DFT results

Q: What does hybrid DFT (HSE06) give for Hf1 O5 Si1 Zn1 [C2/c, No. 15]?
A: The calculated energy band gap is 5.54 eV.

Q: What does hybrid DFT (HSE06) give for F8 K1 Na2 Sn1 [P2/m, No. 10]?
A: The calculated energy band gap is 4.46 eV.

Task: estimate the hybrid DFT (HSE06) result for Heusler NbCo2Al [Fm-3m] (+1.6% biaxial strain in the (001) plane, other dimensions held).
Answer: calculated energy band gap 0.00 eV

Task: estimate the DFT (r2SCAN) result for Pd1 Pt9 Zr2 [P4/mmm, No. 123].
Answer: calculated energy band gap 0.00 eV

Q: What does hybrid DFT (HSE06) give for the (110) surface of MgTaNi2 [P4/mmm] (6.5 Å film)?
A: The calculated energy band gap is 0.00 eV.

Q: What does hybrid DFT (HSE06) give for Br6 Na2 Pa1 [P-31c, No. 163]?
A: The calculated energy band gap is 3.39 eV.

Task: estimate the hybrid DFT (HSE06) result for HgZn3Se3S [Cm].
Answer: calculated energy band gap 1.79 eV

Task: estimate the r2SCAN+U result for Fe1 Mg30 Mn1 O32 [Pmmm, No. 47].
Answer: calculated energy band gap 3.43 eV

Task: estimate the MS1 result for Mo1 Pt2 Ta1 [Pmmm, No. 47].
Answer: calculated energy band gap 0.00 eV

Task: estimate the HSE03 result for TaGaP [P4/nmm].
Answer: calculated energy band gap 0.00 eV

Task: estimate the DFT (PBEsol) result for ordered CdSe0.25Te0.75 [Pm, No. 6] (-0.5% (001) biaxial strain).
Answer: calculated energy band gap 0.42 eV

Q: What does DFT (r2SCAN) give for TiZr3SSe7 [P3m1] (+2.4% biaxial strain in the (0001) plane)?
A: The calculated energy band gap is 0.41 eV.

Q: What does DFT (r2SCAN) give for In1 Ti5 Zn2 [I4/mmm, No. 139]?
A: The calculated energy band gap is 0.00 eV.

Q: What does DD-PBE0 give for As1 F6 K1 [R-3, No. 148] (remark: doubtful: the cell may not be fully relaxed)?
A: The calculated energy band gap is 12.38 eV.

Task: estimate the r2SCAN+rVV10 result for ordered SnS0.75Se0.25 [Amm2, No. 38].
Answer: calculated energy band gap 0.35 eV
Experiment gives SnS0.75Se0.25 (alloy, orthorhombic, Pnma) a smallest direct gap of 1.2 eV (film, UV-Vis transmission).

Task: estimate the hybrid DFT (HSE06) result for Bi1 In3 [P4/mmm, No. 123].
Answer: calculated energy band gap 0.00 eV

Q: What does hybrid DFT (HSE06) give for Na2C2 [Immm]?
A: The calculated energy band gap is 4.78 eV.

Q: What does hybrid DFT (HSE06) give for As2 Mo1 Ni1 [P63/mmc, No. 194]?
A: The calculated energy band gap is 0.00 eV.

Q: What does LDA (VWN) give for P1 S2 Se2 Tl1 [P1, No. 1] (cell parameters taken from InPS2Se2)?
A: The calculated energy band gap is 0.93 eV.

Q: What does PBEsol+DMFT give for Co2AgAl [P4/mmm] (on the lattice of Co2CuAl)?
A: The calculated energy band gap is 0.00 eV.

Q: What does hybrid DFT (HSE06) give for Co1 In1 Ni2 Sb1 [P3m1, No. 156]?
A: The calculated energy band gap is 0.00 eV.

Q: What does hybrid DFT (HSE06) give for ordered CrSe0.25S1.75 [Cm, No. 8] (remark: doubtful: a missing or small moment may come from starting with too little spin, or none)?
A: The calculated energy band gap is 0.73 eV.

Q: What does DFT (r2SCAN) give for Al2 Bi1 Sb1 [I-42d, No. 122]?
A: The calculated energy band gap is 1.02 eV.

Task: estimate the DFT (r2SCAN) result for O6 Ta1 Ti1 V1 [P-421m, No. 113].
Answer: calculated energy band gap 0.51 eV